Computed values

tetragonal BaCo2C2 in I4/mmm by HSE06 (remark: without LO-TO splitting) -> ω_max(Γ) 638 1/cm
orthorhombic Cs3ReO5 in Cmcm by r2SCAN (remark: without LO-TO splitting) -> ω_max(Γ) 878 1/cm
monoclinic PbSi5 in C2/m, biaxial ε∥ = -1.2%, (001) plane by PBEsol (remark: without LO-TO splitting) -> ω_max(Γ) 497 1/cm
Sr2Zn2GeSn in P-6m2 by MACE-MPA-0 (machine-learned potential) (remark: without LO-TO splitting) -> ω_max(Γ) 195 1/cm
monoclinic GaAl5P5As in Cm, biaxial ε∥ = +2%, (001) plane by PBEsol (remark: without LO-TO splitting) -> ω_max(Γ) 429 1/cm
hexagonal CsScS2 in P63/mmc by HSE06 (remark: without LO-TO splitting) -> ω_max(Γ) 369 1/cm
Ba2CuPO in P21/m by r2SCAN (remark: without LO-TO splitting) -> ω_max(Γ) 357 1/cm
cubic ZrNiCuAl in F-43m, biaxial ε∥ = +1.5%, (001) plane by PBEsol (remark: without LO-TO splitting) -> ω_max(Γ) 291 1/cm
SrBON in P21/c by r2SCAN (remark: without LO-TO splitting) -> ω_max(Γ) 1271 1/cm
triclinic Rb2Li2SiO4 in P-1 by r2SCAN (remark: without LO-TO splitting) -> ω_max(Γ) 972 1/cm
rhombohedral SiGe in R-3m by HSE06 (remark: without LO-TO splitting) -> ω_max(Γ) 498 1/cm; vs measured: Si0.5Ge0.5 (diamond-type random alloy, Fd-3m): highest zone-centre phonon 490 cm⁻¹ (film, 300 K, Raman scattering)
rhombohedral Sr2CuZn in R3m by AM05 (remark: without LO-TO splitting) -> ω_max(Γ) 189 1/cm
monoclinic Rh8AgAu in P2/m by PET-OMat-S (machine-learned potential) (remark: without LO-TO splitting) -> ω_max(Γ) 231 1/cm
cubic Mn2CoAl in F-43m by N12 (remark: doubtful; without LO-TO splitting) -> ω_max(Γ) 434 1/cm
monoclinic MgIn2GeN4 in Pc by r2SCANh (remark: without LO-TO splitting) -> ω_max(Γ) 733 1/cm
rhombohedral scandium bromide in R-3 by r2SCAN+rVV10 (remark: without LO-TO splitting) -> ω_max(Γ) 298 1/cm
monoclinic LaNbSe4 in C2/c by MACE-MPA-0 (machine-learned potential) (remark: without LO-TO splitting) -> ω_max(Γ) 223 1/cm
iridarsenite (IrAs2) in P21/c by r2SCAN (remark: without LO-TO splitting) -> ω_max(Γ) 319 1/cm
trigonal TiMoSSe3 in P3m1, (0001) plane strained biaxially by +1.6%, remaining dimensions unchanged by GFN1-xTB (tight binding) (remark: doubtful: it relaxed to a cell whose proportions differ from the given one's by over 8%; without LO-TO splitting) -> ω_max(Γ) 301 1/cm
CuAl2AsS2 in I-4m2 by PBEsol (remark: without LO-TO splitting) -> ω_max(Γ) 446 1/cm
tetragonal Ag2GaAlTe4 in I-4 by r2SCAN+rVV10 (remark: without LO-TO splitting) -> ω_max(Γ) 306 1/cm
TaNi in Pnma by PBEsol (remark: without LO-TO splitting) -> ω_max(Γ) 277 1/cm
monoclinic TiHfMoSi6 in P2 by MACE-MPA-0 (machine-learned potential) (remark: without LO-TO splitting) -> ω_max(Γ) 380 1/cm
wolframite-type InVO4 in P2/c by r2SCAN (remark: without LO-TO splitting) -> ω_max(Γ) 827 1/cm; vs measured: InVO4 (Cmcm): highest zone-centre phonon 918 cm⁻¹ (Raman)
tetragonal ScTiNbAu in P4mm by PBEsol (remark: without LO-TO splitting) -> ω_max(Γ) 260 1/cm
cubic manganese hexafluorotitanate in Fm-3m, [111] axis strained uniaxially by +1% by MACE-MPA-0 (machine-learned potential) (remark: without LO-TO splitting) -> ω_max(Γ) 627 1/cm
CsCl-type LaCd in Pm-3m by HSE06 (remark: without LO-TO splitting) -> ω_max(Γ) 98 1/cm
YPd6Zn in P4/mmm by MACE-MPA-0 (machine-learned potential) (remark: without LO-TO splitting) -> ω_max(Γ) 182 1/cm
monoclinic Na2LaScTe4 in P2/m by PBEsol (remark: without LO-TO splitting) -> ω_max(Γ) 209 1/cm
monoclinic Mo2TiSe6 in C2/m, constrained to the Zr2TiSe6 lattice by rVV10 (remark: without LO-TO splitting) -> ω_max(Γ) 287 1/cm
rhombohedral In4GaAs3Sb2 in R3m by r2SCAN (remark: without LO-TO splitting) -> ω_max(Γ) 222 1/cm
hexagonal BaVSe3 in P63/mmc by r2SCAN (remark: has imaginary modes; without LO-TO splitting) -> ω_max(Γ) 327 1/cm